Ru3Ta2La [P4/mmm, tetragonal] by BEEF-vdW => volume 18.3 Å³ per atom
In6PtPd5 [Cmmm, orthorhombic] by r²SCAN => volume 17.5 Å³ per atom
AuGeTe [Pmn2_1, orthorhombic] by r²SCAN+rVV10 => volume 25.6 Å³ per atom
Ca2PtH4 [I4/mmm] by LDA => volume 11.3 Å³ per atom
Al3B5N6Sb2 [Pm] by rev-vdW-DF2 => volume 13.0 Å³ per atom
AlLaH6 [R-3m, rhombohedral] by GGA-PBEsol => volume 9.1 Å³ per atom
HgZn2Te3 [P1, triclinic] by GGA-PBEsol => volume 26.8 Å³ per atom
Rb2Na2HgP2 [R-3m] by PET-MAD-S 1.6+D3(BJ) (machine-learned potential) => volume 32.3 Å³ per atom
RhNa2F6 [P4_2/mnm, tetragonal] by r²SCAN => volume 13.7 Å³ per atom
SnPrNaS3 [P3m1, trigonal] by r²SCAN+rVV10 => volume 24.9 Å³ per atom
W2S [C2/m, monoclinic] by GGA-PBEsol => volume 16.4 Å³ per atom
Ga3Al3AgSr [P4mm, tetragonal], (100) plane strained biaxially by -1.5% by HSE => volume 20.3 Å³ per atom
Nb15MoO40F [C2] by r²SCAN => volume 13.9 Å³ per atom
GaHfCo2 [P4/mmm, tetragonal], (001) plane strained biaxially by -3% by GGA-PBEsol => volume 12.9 Å³ per atom
Sc2GeTe [R3m, rhombohedral] by LDA => volume 21.9 Å³ per atom
SnMg3Si2O8 [C2/m, monoclinic] by SevenNet-l3i5 (machine-learned potential) => volume 12.5 Å³ per atom
InGeS3 [C2/m, monoclinic], at a pressure of 1 GPa by r²SCAN+D3(BJ) => volume 21.9 Å³ per atom
Bi2Ti2CaO [P4/mmm, tetragonal] by r²SCAN => volume 22.3 Å³ per atom
C6H11NO2 [P-1, triclinic] by r²SCAN+rVV10 => volume 7.5 Å³ per atom [observed: volume = 8.07 Å³/atom (293 K, diffraction)]
AlMn5Ti3 [P6_3/mcm, hexagonal] by GGA-PBEsol => volume 12.6 Å³ per atom
ZrHfGe2O8 [I-4m2, tetragonal] by r²SCAN => volume 11.7 Å³ per atom
Ta3Te5 [C2/m, monoclinic] by r²SCAN+rVV10 => volume 26.6 Å³ per atom
Al2Ga4N3As3 [P-4m2, tetragonal] by PET-OMat-S (machine-learned potential) => volume 16.7 Å³ per atom
PdIrMgY [F-43m, cubic] by r²SCAN => volume 18.1 Å³ per atom
Pu2URb2S6 [C2/m, monoclinic] by r²SCAN+rVV10 => volume 30.6 Å³ per atom
zinc silicate [I-42d, tetragonal] by GGA-PBEsol => volume 11.4 Å³ per atom [observed: Zn2SiO4 (R-3): volume = 12.42 Å³/atom (diffraction)]
NiRh4 [I4/m, tetragonal], at a pressure of 10 GPa by SG4 => volume 12.5 Å³ per atom
Sr4Ba [R-3m, rhombohedral] by r²SCAN => volume 59.1 Å³ per atom
Ag2Ba2Te3 [C2/m, monoclinic] by r²SCAN => volume 33.9 Å³ per atom
Ga3InAs3N [Pm, monoclinic] by r²SCAN => volume 20.7 Å³ per atom
cubic inverse perovskite Sr3SiO by GGA-PBEsol => volume 24.9 Å³ per atom [observed: Sr3SiO (Pnma): volume = 25.54 Å³/atom (diffraction)]
CaCuTeF [P4/nmm], -1.5% biaxial strain in the (001) plane by vdW-DF3-opt2 => volume 18.4 Å³ per atom